First-principles data

r²SCAN gives Ca₂PdCu₃Sn₄ [P-4m2] an interband contribution to ε_2 at 0.5 eV of 69, an interband contribution to ε_2 at 0.75 eV of 39, an interband contribution to ε_2 at 1 eV of 21, an interband contribution to ε_2 at 1.25 eV of 29, an interband contribution to ε_2 at 1.5 eV of 20 and an interband contribution to ε_2 at 2 eV of 8.7.
r²SCAN with HSE06 band edges gives a substitutional N impurity at the O site in PdTiO₄ [I4₁md] (Wyckoff site 8b, x = 0, y = 0.31, z = 0.99) a number of unpaired electrons in the +1 charge state of 0.00, a number of unpaired electrons in the 0 charge state of 1 and a number of unpaired electrons in the -1 charge state of 0.00.
r²SCAN gives SrPdGa₃ [I4mm] an EFG V_zz (Sr) of 3.58 ×10²¹ V/m², an electric field gradient asymmetry η at the strontium nucleus of 0.00, a magnitude of e²qQ/h at the Sr site of 26.4 MHz, a frequency of the uppermost Sr NQR line of 4.40 MHz, an EFG V_zz (Pd) of -1.89 ×10²¹ V/m² and an electric field gradient asymmetry η at the palladium nucleus of 0.00.
r²SCAN with HSE06 band edges predicts that Al on Mg's site in corundum-type Mg4Ta2O9 [P-3c1] (site 4d at 1/3 2/3 0.31, in the growth that favours it most) (remark: further charges may be stable) has a formation energy (E_F = E_g/2) of -0.79 eV.
r²SCAN predicts that Ba₃Rh₄Zn₄ [I-43m] has a net magnetization of 0.00 μ_B/atom.
rVV10 gives HfNb2Se6 [P-31m] (remark: without LO-TO splitting) an ω_max(Γ) of 257 1/cm.
r²SCAN predicts that YNbRh₂Bi₂ [Pmn2₁] (600 K) has a phonon frequency at 50% of cumulative κ_lat (grain size 100 nm) of 53 1/cm and a phonon frequency at 90% of cumulative κ_lat (grain size 100 nm) of 95 1/cm.
HSE06 gives Pt5Ga [P-62m] an E_f of -0.29 eV/atom.
Measurements on unstrained InS (orthorhombic, Pnnm) find a smallest direct gap of 2.58 eV (single crystal, 10 K, optical absorption). DD-r²SCANH gives InS [Pnnm] (-1.5% biaxial strain in the (010) plane) (remark: doubtful: the result may owe much to the strain of another method's geometry) a theoretical smallest direct gap of 2.734 eV.
r²SCAN+rVV10 with HSE06 band edges gives a substitutional Cl impurity at the O site in Te₃SeO₈ [P-1] (site multiplicity 2, Wyckoff letter i, coordinates 0.32, 0.36, 0.07) (remark: further charges may be stable) a no-phonon line energy for hole trapping by the defect in charge state 0 of 2.21 eV, a reorganization energy for hole capture by the q = 0 defect of 1.36 eV, an average phonon energy ⟨ħω⟩ for hole trapping at a defect of charge 0 of 39 meV, an emission peak energy for radiative hole capture in charge state 0 of 0.85 eV and a free-to-bound emission linewidth at 300 K (hole capture in charge state 0) of 0.68 eV.
HSE06 predicts that Ca3C3Cl2 [Cmcm] has a theoretical energy band gap of 2.00 eV.
r²SCAN shifted to the HSE06 gap predicts that Tl₂NpTa₃O₁₂ [R-3m] has a n_o(589 nm) of 2.23 and an index of refraction for c-polarized light (589 nm) of 2.26.
r²SCAN gives LaMg₂PtSi [I4mm] an E_f of -0.80 eV/atom.
r²SCAN predicts that Sr₆SnO₈ [Fm-3m] has a mean Bader charge on strontium atoms of 1.56 e, a mean Bader charge on tin atoms of 2.42 e and a mean Bader charge on oxygen atoms of -1.47 e.
r²SCAN gives PtSi₂ [Cmce] a Pt 5d orbital occupancy per atom of 8.9, a DOS-weighted average of E − E_F over occupied Pt 5d states of -5.87 eV, a Si 3p orbital occupancy per atom of 2.7 and a DOS-weighted average of E − E_F over occupied Si 3p states of -5.47 eV.
r²SCAN+rVV10 with HSE06 band edges predicts that a substitutional O impurity at the S site in 2H-SnS₂ [P-3m1] (under the most favorable growth conditions for the defect) (remark: further charges may be stable) has a formation energy in the +2 charge state with the Fermi level at the valence band maximum of 0.59 eV and a formation energy in the 0 charge state with the Fermi level at the valence band maximum of 0.70 eV.